Calculated properties

When bastnäsite-(Ce) (cerium fluorocarbonate) is calculated with r2SCAN+U (remark: without LO-TO splitting), the top optical phonon is 1569 cm-1.

When rhombohedral Ga2InB2As5 (space group R3m) (at 3 GPa) is calculated with PBEsol (remark: without LO-TO splitting), the top optical phonon is 646 cm-1.

When orthorhombic AuK4H3 (space group Fmmm) is calculated with SevenNet-0 (machine-learned potential) (remark: without LO-TO splitting), the top optical phonon is 581 cm-1.

When gamma titanium aluminide is calculated with PBEsol (remark: without LO-TO splitting), the top optical phonon is 311 cm-1.

When BaSrHf2O6 (space group R3m) is calculated with r2SCAN (remark: doubtful; without LO-TO splitting), the top optical phonon is 853 cm-1.

When orthorhombic cesium molybdenyl iodate (CsMoO3(IO3)) (space group Pna2_1) is calculated with r2SCAN (remark: without LO-TO splitting), the top optical phonon is 969 cm-1.

We ran r2SCAN on monoclinic SrZrAs2O8 (space group C2/m) (remark: has imaginary modes; without LO-TO splitting) and found that its top optical phonon is 947 cm-1.

We ran PBEsol on NiAs-type chromium(II) selenide (remark: not the ground state; without LO-TO splitting) and found that its top optical phonon is 226 cm-1.

We ran r2SCAN on CsRbLiInH6 (space group P3m1) (+1.6% biaxial strain in the (0001) plane) (remark: without LO-TO splitting) and found that its top optical phonon is 1363 cm-1.

When HoBi2O4I (space group P4/mmm) is calculated with r2SCAN (remark: without LO-TO splitting), the top optical phonon is 541 cm-1.

We ran r2SCAN on Sr2GaNbO6 (space group I4/m) (remark: without LO-TO splitting) and found that its top optical phonon is 835 cm-1.

We ran r2SCAN on orthorhombic yttrium scandate (YScO3) (space group Pnma) (remark: without LO-TO splitting) and found that its top optical phonon is 667 cm-1.

When TlTeS (space group P1) (+2.25% biaxial strain in the (001) plane, other dimensions held) is calculated with PBEsol (remark: without LO-TO splitting), the top optical phonon is 318 cm-1.

When CaRhNiSi2 (space group I-4m2) is calculated with HSE06 (remark: without LO-TO splitting), the top optical phonon is 382 cm-1.

We ran HSE06 on trigonal RuPbTeO6 (space group P312) (at 5 GPa) (remark: without LO-TO splitting) and found that its top optical phonon is 699 cm-1.

When Cd2SSe (space group Pmm2) is calculated with r2SCAN (remark: without LO-TO splitting), the top optical phonon is 279 cm-1.

We ran SevenNet-l3i5 (machine-learned potential) on tetragonal Al4Ru5W (space group P4/mmm) (remark: without LO-TO splitting) and found that its top optical phonon is 360 cm-1.

When Ba2V2Te2O11 (space group P21/m) is calculated with r2SCAN (remark: without LO-TO splitting), the top optical phonon is 967 cm-1.

When tetragonal ZnRu3 (space group I4/mmm) is calculated with PET-OMat-S (machine-learned potential) (remark: without LO-TO splitting), the top optical phonon is 225 cm-1.

When rhombohedral ordered In0.4Sc0.6N (space group R3m) is calculated with MACE-MPA-0 (machine-learned potential) (remark: without LO-TO splitting), the top optical phonon is 611 cm-1.

When orthorhombic tantalum monohydride (TaH) (space group Cccm) is calculated with PET-OMAD-S (machine-learned potential) (remark: without LO-TO splitting), the top optical phonon is 1544 cm-1.

We ran r2SCAN on L10 FeNi (+1.5% biaxial strain in the (110) plane, other dimensions held) (remark: without LO-TO splitting) and found that its top optical phonon is 287 cm-1.

When YPt2Ag (space group I4/mmm) is calculated with BEEF-vdW (remark: without LO-TO splitting), the top optical phonon is 178 cm-1.

When orthorhombic K2MnSO4F3 (space group Pbcn) is calculated with r2SCAN+U (remark: has imaginary modes; without LO-TO splitting), the top optical phonon is 1247 cm-1.

When 2H-NbLiS2 (space group P6_3/mmc) is calculated with r2SCAN (remark: without LO-TO splitting), the top optical phonon is 460 cm-1.

When 2H-MoTe2 (space group P63/mmc) is calculated with rVV10 (remark: without LO-TO splitting), the top optical phonon is 273 cm-1. Experimentally, it has a highest zone-centre phonon of 290 cm⁻¹ (micro-Raman).

When cubic ZrK2TeO6 (space group Fm-3m) is calculated with r2SCAN+D3(BJ) (remark: without LO-TO splitting), the top optical phonon is 850 cm-1.

We ran HSE06 on orthorhombic CsPSSe2 (space group Immm) (remark: without LO-TO splitting) and found that its top optical phonon is 529 cm-1.

We ran LDA on tetragonal molybdenum disilicide (MoSi2) (space group P4/mmm) (on the lattice of FeSi2) (remark: without LO-TO splitting) and found that its top optical phonon is 706 cm-1. Experiment gives unstrained MoSi2 (I4/mmm) a highest zone-centre phonon of 440 cm⁻¹ (Raman scattering).

When rhombohedral VK3Br6 (space group R-3c) is calculated with r2SCAN+U+rVV10 (remark: without LO-TO splitting), the top optical phonon is 250 cm-1.

When K2Be(C2O4)2 (space group Pnma) is calculated with r2SCAN (remark: without LO-TO splitting), the top optical phonon is 1761 cm-1.

We ran HSE06 on CrCo2 (space group Cmcm) (remark: without LO-TO splitting) and found that its top optical phonon is 308 cm-1.